r2SCAN+rVV10 gives Hf3Te4 (space group No. 12) a formation energy from the elements of -0.87 eV atom⁻¹.
MS2 predicts that lutetium monosilicide (space group No. 63) has a formation energy from the elements of -0.75 eV atom⁻¹.
r²SCAN predicts that Li7N2Cl (space group R-3m) has a formation energy from the elements of -0.78 eV atom⁻¹.
r2SCAN+rVV10 gives Zr2S5 (space group No. 11) a formation energy from the elements of -1.59 eV atom⁻¹.
GGA-PBEsol gives xenotime-type gadolinium arsenate a formation energy from the elements of -2.42 eV atom⁻¹.
r²SCAN predicts that AgCu8 (space group No. 139) has a formation energy from the elements of 0.04 eV atom⁻¹.
HSE gives CaMgSbH (space group No. 187) a formation energy from the elements of -0.63 eV atom⁻¹.
AM05 predicts that AuCu3-type TmPt3 has a formation energy from the elements of -1.06 eV atom⁻¹. As measured, it has a formation enthalpy of -364 kJ/mol, or -0.944 eV per atom (by direct synthesis calorimetry).
r²SCAN predicts that Heusler alloy Ru2TiGe has a formation energy from the elements of -0.75 eV atom⁻¹.
PET-OMat-S (machine-learned potential) predicts that CoRu7 (space group Fm-3m) has a formation energy from the elements of 0.16 eV atom⁻¹.
HSE predicts that Ni3Pd3Cd2 (space group No. 187) (m/n superlattice, m = 1, n = 1) has a formation energy from the elements of -0.28 eV atom⁻¹.
r²SCAN gives Mg2Pt3Au3 (space group No. 47) a formation energy from the elements of -0.55 eV atom⁻¹.
GGA-PBE predicts that chalcopyrite zinc silicon phosphide has a formation energy from the elements of -0.34 eV atom⁻¹. Experimentally, it has a formation enthalpy of -123.9 kJ/mol.
r²SCAN predicts that Ho8Ir24B5 (space group R-3m) has a formation energy from the elements of -0.78 eV atom⁻¹.
PET-OMat (a learned potential that was trained on PBE), at its own relaxed structure and not DFT's predicts that rubidium metaborate (space group No. 167) has a formation energy from the elements of -2.27 eV atom⁻¹. Measurements on it find a formation enthalpy of -2.516 eV/atom (298 K).
r2SCAN+U predicts that Mn6O7F5 (space group C2) has a formation energy from the elements of -2.26 eV atom⁻¹.
r²SCAN predicts that LaCu2Al10 (space group No. 69) has a formation energy from the elements of -0.22 eV atom⁻¹.
r²SCAN predicts that HfTiTaMo (space group No. 216) has a formation energy from the elements of 0.15 eV atom⁻¹.
GGA-PBE gives zirconium triselenide (space group No. 11) a formation energy from the elements of -1.07 eV atom⁻¹.
r2SCAN+U gives Sr4Cu2O7 (space group No. 127) a formation energy from the elements of -2.18 eV atom⁻¹.
AM05 gives PbBiO2I (space group I4mm) a formation energy from the elements of -1.11 eV atom⁻¹.
r2SCAN+SOC predicts that Y2Pt2In (space group P4/mbm) has a formation energy from the elements of -1.17 eV atom⁻¹.
r²SCAN predicts that BaAg2BiF8 (space group No. 31) has a formation energy from the elements of -2.41 eV atom⁻¹.
r2SCAN+rVV10 gives NiIn4Sn4 (space group No. 65) a formation energy from the elements of 0.03 eV atom⁻¹.
r²SCAN gives SrRuO5 (space group No. 2) a formation energy from the elements of -1.47 eV atom⁻¹.
r²SCAN gives GaO (space group F-43m) a formation energy from the elements of -1.07 eV atom⁻¹.
r2SCAN+rVV10 predicts that Cs2Li12Te7 (space group No. 147) has a formation energy from the elements of -1.18 eV atom⁻¹.
r2SCAN+rVV10 predicts that KInCl2 (space group No. 123) has a formation energy from the elements of -1.60 eV atom⁻¹.
r2SCAN+rVV10 gives SnSb2Te4 (space group Cmcm) a formation energy from the elements of -0.12 eV atom⁻¹. As measured, SnSb2Te4 (R-3m) has a formation enthalpy of -140.4 kJ/mol (298 K, EMF).
GGA-PBEsol predicts that TaCoB2 (space group No. 62) has a formation energy from the elements of -0.71 eV atom⁻¹.
r²SCAN predicts that SrRhIrP2 (space group No. 154) has a formation energy from the elements of -1.08 eV atom⁻¹.
optB88-vdW gives TaIr3 (space group P63/mmc) a formation energy from the elements of -0.68 eV atom⁻¹.